Simulation summary

Task: estimate the PBEsol result for ScInN2 (P3m1).
Answer: volume 14.8 Å³ per atom

Q: What does non-SCC DFTB (tight binding) give for β-cristobalite O2Si (I-42d) (+2% biaxial strain parallel to (001))?
A: The volume is 14.5 Å³ per atom.
In the lab, unstrained O2Si (P3221) shows a volume of 12.54 Å³/atom (diffraction).

Q: What does r2SCAN+U give for tetragonal barium lanthanum nickel oxide BaLa2Ni2O6 (I4/mmm)?
A: The volume is 14.4 Å³ per atom.

Task: estimate the rev-vdW-DF2 result for tetragonal AlAsS4 (I-4).
Answer: volume 23.4 Å³ per atom

Q: What does LDA give for rocksalt OSr?
A: The volume is 16.3 Å³ per atom.
Experiment gives it a volume of 17.19 Å³/atom (298 K, diffraction).

Task: estimate the rev-vdW-DF2 result for IrTe3 (R-3c).
Answer: volume 25.1 Å³ per atom

Task: estimate the r²SCAN result for rhombohedral strontium mercury oxide SrHgO2 (R-3m) (+1.5% biaxial strain parallel to (0001)).
Answer: volume 20.9 Å³ per atom
In experiments on unstrained SrHgO2 (P3221), the volume is 20.14 Å³/atom (diffraction).

Task: estimate the PET-OMat-S (machine-learned potential) result for rhombohedral yttrium carbide Y2C (R-3m) (+3% biaxial strain parallel to (0001)).
Answer: volume 23.9 Å³ per atom
Measurements on unstrained Y2C (R-3m) find a volume of 22.71 Å³/atom (diffraction).

Task: estimate the PBE result for LaIr2AlSi (P4/nmm).
Answer: volume 18.3 Å³ per atom

Task: estimate the r²SCAN result for hexagonal Laves phase Os2Sc.
Answer: volume 16.5 Å³ per atom

Task: estimate the r2SCAN+rVV10 result for TlCoTe2 (P-3m1).
Answer: volume 25.1 Å³ per atom

Q: What does PBEsol give for CsCl-type AlRu?
A: The volume is 13.2 Å³ per atom.
Measurements on it find a volume of 13.39 Å³/atom (diffraction).

Q: What does r²SCAN give for Ti2BSb (P63/mmc)?
A: The volume is 15.8 Å³ per atom.

Q: What does EAM (force field) give for fcc Pt (uniaxial [110] strain of -0.8%)?
A: The volume is 15.0 Å³ per atom.
Experimentally, unstrained Pt (Fm-3m) has a volume of 15.09 Å³/atom (diffraction).

Q: What does PBEsol give for tetragonal AlAs2In2P (I-4m2)?
A: The volume is 25.4 Å³ per atom.

Q: What does r²SCAN give for monoclinic BBrF4Mg (C2/c)?
A: The volume is 15.3 Å³ per atom.